DFT (r2SCAN) predicts that SrEuMnO4 (space group I4mm, No. 107) (remark: the magnetic order is undecided) has a magnetic moment per atom of 0.4 μB per atom.

DFT (r2SCAN) gives BaPtZnGe2 (space group I-4m2, No. 119) an absolute value of the nuclear quadrupole coupling constant of zinc of 1.79 MHz, a Zn NQR frequency ν_NQR (highest line) of 0.537 MHz, an electric field gradient Vzz at Ge of 8.19 ×10²¹ V/m², a quadrupole asymmetry parameter for germanium of 0.21, an absolute value of the nuclear quadrupole coupling constant of germanium of 38.8 MHz and a Ge NQR frequency ν_NQR (highest line) of 6.45 MHz.

r2SCAN+rVV10 gives amorphous Al0.47B0.34Si0.19O1.478N0.078 (remark: a learned potential made the glass) a longitudinal acoustic velocity of 6.67 km/s and a transverse sound velocity of 3.85 km/s.

DFT (r2SCAN) gives Ge7Si3O20 (space group Cmmm, No. 65) a DOS effective mass of electrons mde of 0.33 m_0, a DOS effective mass md* for holes of 1.38 m_0, a minimum energy separation to the next conduction band for states near the CBM of 1.17 eV, a m*e along the lightest axis of 0.30 m_0, a m*e along the heaviest axis of 0.36 m_0 and an energy of the lowest opposite-spin conduction state above the conduction band minimum of 0.00 eV.

r2SCAN with spin–orbit coupling predicts that CB electrons in monoclinic BiScO3 has a peak τ-scaled power factor σS²/τ at 600 K under the constraint abs(S) ≥ 100 μV K⁻¹ of 9.4 ×10¹⁰ W/(m K² s).

r2SCAN with HSE06 band edges gives interstitial Ca in CaSc2O4 (space group Fd-3m) (in the growth that favours it most) (remark: further charges may be stable) a formation energy in the +2 charge state with the Fermi level at the valence band maximum of -6.79 eV.

DD-RSH-CAM with spin-orbit coupling gives Rb3Sb2Br9 (space group P-3m1, No. 164) (r2SCAN+rVV10 optimized structure) a computed lowest direct bandgap of 2.97 eV. When it is measured, the optical gap is 2.48 eV.

DFT (r2SCAN) gives Y3Cu2Ga7 (space group R-3m, No. 166) a number of electrons in occupied 4p states per Ga atom of 2.3 and a centre of gravity of the occupied Ga 4p states with respect to the Fermi energy of -3.63 eV.

DFT (r2SCAN) predicts that Y3Ge5 (space group Fdd2) has a mean on-site interatomic force constant (IFC) for Y of 111 N/m and a mean on-site interatomic force constant (IFC) for Ge of 100 N/m.

DFT (PBEsol) gives K2PdH2 (space group I4/mmm, No. 139) a computed bandgap energy of 0.8 eV.

hybrid DFT (HSE06) gives Li5Fe3Ti2O10 (space group P1, No. 1) a computed bandgap energy of 1.5 eV.

r2SCAN+U gives U2Pu3O10 (space group C2/m) a distance to the convex hull of 5 meV/atom and a mass density of 11.34 g/cm^3.

DFT (r2SCAN) predicts that Cd2ZnS3 (space group Imm2, No. 44) has a mass density of 4.59 g/cm^3 and a formation energy ΔEcp relative to the most competing phases of 12 meV/atom.

DFT (r2SCAN) gives In4SbAsBi2 (space group I-4) a mass density of 6.377 g/cm^3, a nearest-neighbor distance averaged over all atoms of 2.756 Å, an a-axis length of 6.548 Å, a unit-cell edge length c of 13.04 Å and an avg. NN distance at the In site (4 neighbors) of 2.835 Å.

r2SCAN+rVV10 with HSE06 band edges predicts that TiN(001) on a Sr-terminated SrZrO3(101) (orthorhombic perovskite type) substrate has an Ec − EF at the interface of 0.49 eV.

hybrid DFT (HSE06) gives Ta2Nb2CN (space group P3m1, No. 156) a minimum optical phonon frequency ω_min at the Γ point (imaginary modes negative) of 75.85 1/cm.

r2SCAN+rVV10 gives CuHgInTe3 (space group Cm, No. 8) (at a temperature of 300 K) a lattice component of thermal conductivity (κl) of 1.8 W/(m·K), a κL (isotopically pure) of 1.8 W/(m·K), a κL at 100 nm grain size of 0.99 W/(m·K), a lattice thermal diffusivity of 1.4 mm²/s, an isochoric heat capacity per unit volume of 1.29 MJ/(m³ K) and a specific-heat-weighted anharmonic phonon linewidth in percent of frequency of 3.6.

DFT (r2SCAN) gives CsGeO6Br (space group P312, No. 149) (remark: doubtful: two programs disagree under PBEsol) an atomic volume of 16 Å3/atom.

DFT (r2SCAN) predicts that CaAsO3 (space group P1, No. 1) has an energy separation between the two highest valence bands of 1.08 eV.

r2SCAN+rVV10 gives Sc2BiTe (space group R-3m) an atomic volume of 26 Å3/atom.

r2SCAN+rVV10 gives monolayer GaSe stacked on monolayer Mo0.25W0.75Se2 a binding energy per unit area of 14.56 meV/Å², an interlayer distance of 3.53 Å and an interface dipole of -0.03 eV.

r2SCAN with spin–orbit coupling gives electrons in alpha-As2Te3 (space group C2/m) (remark: The undoped crystal's own electrons and holes change the coefficient by 10 μV/K or more up to 10¹⁸ per cm³ at 600 K and up to 10¹⁹ at 900 K, and the second set's often at heavier doping and lower temperature too. Those values hang on the gap, and on giving electrons and holes the same relaxation time. r2SCAN usually makes a gap too narrow. HSE06 gives these bands a gap of 0.58 eV) a Seebeck coefficient α for a doping density of 1e+18/cm³ at 900 K of -142 μV/K, a Seebeck coefficient α for a doping density of 1e+19/cm³ at 900 K of -242 μV/K, a Seebeck coefficient α for a doping density of 1e+20/cm³ at 900 K of -232 μV/K and a Seebeck coefficient α for a doping density of 1e+21/cm³ at 900 K of -102 μV/K.

r2SCAN+U gives Na2CrCl4 (space group P2_1/c, No. 14) a NN Cr–Cl separation of 2.40 Å and a NN Na–Cl separation of 2.77 Å.

vdW-DF3-opt1 gives L12 Pd3Sn (space group Pm-3m, No. 221) an atomic volume of 16 Å3/atom. Measurements on Pd3Sn (Pm-3m) find a volume of 15.71 Å³/atom (diffraction).

DFT (r2SCAN) predicts that Pd6GaSe2 (space group I4mm, No. 107) has an elastic shear modulus of 29.8 GPa, a Young's modulus (Y) of 82.3 GPa, a Poisson's ratio σ of 0.38, a mass density of 9.38 g/cm^3, a bulk modulus B of 117 GPa and a universal anisotropy index (5G_V/GR + KV/KR − 6) of 0.44.

r2SCAN+rVV10 with HSE06 band edges predicts that I-42d AgGaTe2(101) on I-42d AgInSe2(101), fit 2 (remark: not checked against measurements) has a valence-band edge of the film above that of the substrate of 0.59 eV and a conduction-band edge of the film above that of the substrate of 0.77 eV.

DFT (r2SCAN) predicts that CaAgWReO8 (space group P2/c) has a magnetic moment per atom of 0.0 μB per atom.

r2SCAN with spin–orbit coupling predicts that B2AsP (space group P-4m2, No. 115) has a valence-band ΔSO of 0.14 eV, a valence-band spin splitting of 0.00 meV and a magnitude of the conduction-band spin splitting of 0.00 meV.

the RPA on formation and cohesion (on r2SCAN's orbitals) predicts that Sc2O3 (space group R-3c, No. 167) has a RPA cohesive energy of 6.88 eV atom⁻¹ and a ΔEf^RPA of -3.84 eV atom⁻¹. Measurements on Sc2O3 (Ia-3) find a cohesive energy of 7.03 eV per atom (with the zero-point motion left in, extrapolated to 0 K, from enthalpies of formation and atomisation). Measurements on Sc2O3 (cubic, Ia-3) find a formation enthalpy of -1908.3 kJ/mol (298 K).

hybrid DFT (HSE06) gives the (Si_Ga + O_i) complex in monoclinic Ga2O3 a defect magnetic moment μ in the q = +1 state of 0 Bohr magnetons and a defect magnetic moment μ in the q = -1 state of 0 Bohr magnetons.

DFT (r2SCAN) gives Mn4Pd5Pt4 (space group I4/m, No. 87) a maximum spin moment within an atomic sphere of 4.09 Bohr magnetons and an energy difference E_non-AM − EAM between the most stable non-altermagnetic and altermagnetic orders of -58 meV per magnetic atom.

DFT (r2SCAN) gives PdCuAg (space group Cmcm) a C_abs/V of a small sphere in water (400–700 nm) of 21 μm²/μm³ and a C_abs/V of a small sphere in water (700–1350 nm) of 5.8 μm²/μm³.